Computed values

When Co2 Pt1 Si4 [R-3m] is calculated with r2SCAN meta-GGA, the average Bader volume per Co atom is 12.7 Å³, the average Bader volume per Pt atom is 20.4 Å³ and the average Bader volume per Si atom is 11.8 Å³.
When H6 Rb2 Zr1 [Ama2] is calculated with r2SCAN meta-GGA, the electron effective mass m* is 1.50 m_0.
We ran HSE06 hybrid DFT on Hg3 Pb2 S4 Se1 [Imm2] and found that its volumetric mass density is 6.683 g/cm3, its mean distance to the closest neighbouring atom is 2.647 angstrom, its a-axis lattice constant is 4.356 angstrom, its b is 4.410 angstrom, its lattice parameter c is 31.64 angstrom and its mean bond length between the Pb site and its 4 nearest neighbours is 2.864 angstrom.
We ran r2SCAN meta-GGA on wolframite-type magnesium tungstate [P2/c] and found that its frequency of the lowest Γ-point optical mode (negative values denote imaginary frequencies) is 97.70 cm-1, its average ε∞ is 4.101 and its long-wavelength index of refraction (isotropic average) is 2.025. Measurements on it find a refractive index of 2.167 (at 1064 nm, greatest principal value, prisms).
We ran r²SCAN+SOC on conduction electrons in Bi1 In2 S4 [Imma] (remark: The undoped crystal's own electrons and holes change the coefficient by 10 μV/K or more up to 10²¹ per cm³ at 300 K, up to 10²¹ at 600 K and up to 10²¹ at 900 K, and the second set's often at heavier doping and lower temperature too. Those values hang on the overlap, and on giving electrons and holes the same relaxation time. r2SCAN can close a real gap. HSE06 gives these bands no gap) and found that its S at carrier concentration 1e+18 cm⁻³ and T = 600 K is -6 μV K⁻¹, its S at carrier concentration 1e+19 cm⁻³ and T = 600 K is -6 μV K⁻¹, its S at carrier concentration 1e+20 cm⁻³ and T = 600 K is -6 μV K⁻¹ and its S at carrier concentration 1e+21 cm⁻³ and T = 600 K is -2 μV K⁻¹.
When C7H15B10CoS2 [P-1] is calculated with r²SCAN+rVV10, the sulfur 3p occupation number per atom is 4.4 and the barycentre of the filled part of the S 3p band referenced to the valence band edge Ev is -2.28 eV.
When C2 U1 Zr1 [R-3m] is calculated with r2SCAN meta-GGA, the formation energy is -0.6 eV per atom.
When Y2MnGe2 [C2/m] is calculated with r2SCAN meta-GGA, the formation energy is -0.8 eV per atom.
When PtCu3Al3 [R3m] is calculated with HSE06 hybrid DFT, the calculated E_gap is 0.0 eV.
When SrMgCu2As2 [P-3m1] is calculated with PET-OMat-S (machine-learned potential), the formation energy is -0.6 eV per atom.
When YMg2Cr3S8 [R-3m] is calculated with r2SCAN meta-GGA, the principal component of the electric field gradient at the chromium site is 1.85 ×10²¹ V/m², the asymmetry parameter of the electric field gradient at Cr is 0.42, the size of the Cr NMR quadrupolar coupling CQ is 6.72 MHz and the highest ν_NQR(Cr) is 3.46 MHz.
When F8 K2 P1 [C2/m] is calculated with r2SCAN meta-GGA, the net magnetization is 0.066 T.
When CaInVF6 [P312] is calculated with r²SCAN+U, the average on-site harmonic force constant for calcium is 153 N/m, the average on-site harmonic force constant for indium is 24 N/m, the average on-site harmonic force constant for vanadium is 399 N/m and the average on-site harmonic force constant for fluorine is 93 N/m.
When C30H30N8O6 [P-1] is calculated with r²SCAN+rVV10, the hull distance is 223 meV per atom, the cohesive energy of the solid is 4.99 eV per atom and the volumetric mass density is 1.47 g/cm3.
We ran HSE06 hybrid DFT on a silver monovacancy (VAg) in Ag1 Ge1 P3 Si1 [Cm] and found that its acceptor ionization energy (0/-) is 0.04 eV and its (0/-) charge transition level below the CBM is 0.27 eV.
We ran DFT (PBEsol) on cubic perovskite SrCoO3 [Pm-3m] and found that its electron-phonon mass enhancement parameter λ of minority-spin carriers is 0.88 and its spin-resolved λtr for the minority channel is 0.99.